- rubidium platinum hydride Rb₂PtH₆ [Fm3̄m]: r2SCAN shifted to the HSE06 gap refractive index at long wavelengths 1.71, electronic permittivity 2.92, refractive index at 589 nm 1.75, Abbe number 27, onset of direct absorption at 1 per μm 5.09 eV, computed onset above band gap 0.01 eV
- trigonal SnS₂(0001) on a monoclinic Zn₂V₂O₇(021) substrate: r2SCAN+rVV10 with HSE06 band edges valence offset (film less substrate) 1.28 eV, conduction offset (film less substrate) 0.11 eV
- 2H-niobium(IV) selenide: r2SCAN+rVV10 zero point swelling 0.27 % of volume, volume at 300 K 22.53 Å³/atom, density at 300 K 6.16 g/cm³, static bulk modulus 33 GPa, bulk modulus at 0 K 32 GPa, bulk modulus at 300 K 31 GPa [expt.: volume = 21.44 Å³/atom (diffraction), density = 6.3 g/cm³ (2H), bulk modulus = 41 GPa]
- rubidium silver neptunium oxide Rb₃AgNp₂O₉ [P3̄m1]: DFT-r2SCAN field gradient Vzz (Ag) -1.15 ×10²¹ V/m², field gradient's asymmetry (Ag) 0.00
- Yb₂CdPb intermetallic [Fm3̄m]: DFT-r2SCAN reflectance (450 nm) 62 %, reflectance (550 nm) 54 %, reflectance (633 nm) 56 %, reflectance (650 nm) 58 %
- Nb2WMoCo8 [P3m1]: PBEsol+DMFT largest lasting moment of a d shell in the paramagnet 0.321 μB, largest instantaneous moment of a d shell 1.781 μB, mass enhancement of the quasiparticles 1.413
- double perovskite La₂MgRhO₆: DFT-r2SCAN formation energy -2.79 eV per atom
- cesium potassium copper oxide Cs₂K₄Cu₂O₅ [C2/m]: DFT-r2SCAN mean electron effective mass 15.00 electron masses
- C3 Ge1 Sn8 [P3m1]: DFT-r2SCAN volume 23.7 Å³ per atom
- bismuth zinc oxyborate [Pba2]: DFT-r2SCAN isotropic shear modulus 48.9 GPa, isotropic Poisson's ratio 0.295, elastic constant C12 64.9 GPa, elastic constant C13 72.3 GPa, elastic constant C33 179 GPa, elastic constant C44 58.6 GPa
- thulium osmium boride TmOsB₄ [Pbam]: DFT-r2SCAN states at Fermi level with spin-orbit coupling 0.14 per eV per atom
- Al1 C1 O1 Y1 [R3̄m]: HSE12 lowest optical phonon at the zone centre (negative if imaginary) 112.2 cm⁻¹
- Hf3NbO [Pm-3m], (111) surface, ending in half a plane of O over Hf3Nb: DFT-r2SCAN outer atoms move out from slab middle (O) -0.20 Å
- C₂₀H₂₈N₆O₆ [P1̄]: r2SCAN+rVV10 nearest neighbours (H–N) 1.01 Å, nearest neighbours (H–O) 1.02 Å, nearest neighbours (C–H) 1.08 Å, nearest neighbours (C–O) 1.22 Å, nearest neighbours (C–N) 1.33 Å
- Sr2InSnO6 [P21/c]: DFT-r2SCAN sizes of spin moments (with spin-orbit coupling, O) 0.16 μB, net spin moment (with spin-orbit coupling) 1.00 μB per formula unit
- Eu7Au3 [P63mc]: DFT-r2SCAN states at the Fermi level 1.09 per eV per atom
- potassium platinum germanide K₂Pt₂Ge [C222₁]: DFT-r2SCAN bulk modulus 46 GPa
- nickel cobalt vanadium sulfide NiCo₄VS₈ [R3m]: DFT-r2SCAN rms displacement along one axis at 298 K (Ni) 0.071 Å, rms displacement along one axis at 298 K (Co) 0.066 Å, rms displacement along one axis at 298 K (V) 0.066 Å, rms displacement along one axis at 298 K (S) 0.069 Å
- Rh4NiCu [P3m1]: DFT (LDA) volume 12.6 Å³ per atom
- barium copper arsenide BaCu₂As₂ [I4/mmm]: DFT-r2SCAN resistivity rise at 300 K 0.34 % per K, resistivity at 77 K 11 μΩ cm, resistivity of 8nm wire along best of three axes at 300 K 52 μΩ cm, current weighted mean free path at 300 K 3.9 nm, Drude lifetime at 300 K 5.3 fs, electronic thermal conductivity by Wiedemann Franz at 300 K 15 W/(m K)
- lanthanum zinc oxide La₃ZnO [Imma]: r2SCAN+rVV10 highest phonon frequency 357 cm-1, mean phonon frequency 139 cm-1, Debye temperature of the mean phonon frequency 267 K, widest phonon gap 117 cm-1, zero point energy 25.9 meV/atom, isochoric specific heat at 298 K 0.237 J/(g K)
- half-Heusler ErNiSb, for T = 300 K: DFT-r2SCAN frequency below which heat is carried (50%) 69 cm-1, frequency below which heat is carried (90%) 146 cm-1
- titanium gallium oxide Ti₆Ga₂O [Fm3̄m]: DFT-r2SCAN rms displacement along one axis at 0 K (Ti) 0.042 Å, rms displacement along one axis at 0 K (Ga) 0.040 Å, rms displacement along one axis at 0 K (O) 0.053 Å
- ordered Bi₂Te₂.₅S₀.₅ [Cm]: DFT-HSE06 (remark: without spin-orbit coupling) computed band gap 0.91 eV
- Ba₂PdAu₃Ga₄ intermetallic [P4̄m2]: DFT-r2SCAN elastic constant (C11) 112 GPa, elastic constant (C12) 41.7 GPa, elastic constant (C13) 58.8 GPa, elastic constant (C33) 84.6 GPa, elastic constant (C44) 23.4 GPa, elastic constant (C66) 9.7 GPa
- CsBe4(BO3)3 [Pnma]: DFT-r2SCAN formation energy -2.78 eV per atom
- ZrInBi intermetallic [P4/nmm]: r2SCAN+rVV10 colour CIELAB (L*) 83, colour CIELAB (a*) -1, colour CIELAB (b*) 1, colour CIELAB (C*) 2
- yttrium platinum aluminum silicide Y₂Pt₃AlSi₄ [P4̄m2]: DFT-r2SCAN interband ε2 (3 eV) 14, interband ε2 (5 eV) 8.2
- lead monosulfide [P2₁/m], at p = 1.5 GPa: DFT (LDA) lowest optical phonon at the zone centre (negative if imaginary) 39.55 cm⁻¹
- scandium palladium aluminum silicide Sc₃Pd₂Al₃Si [P31m]: r2SCAN+SOC density of states within about 0.4 eV of the Fermi level 0.443 states/eV per atom
- CdI2-type silicon(IV) sulfide, at p = 2 GPa: r2SCAN+D3(BJ) (remark: doubtful) hole mass (harmonic mean over directions) 0.585 m_e
- Lu1 Sb1 Se1 [I4/mmm]: SevenNet-0 (machine-learned potential) (remark: without LO-TO splitting) highest zone-center phonon frequency 158 cm⁻¹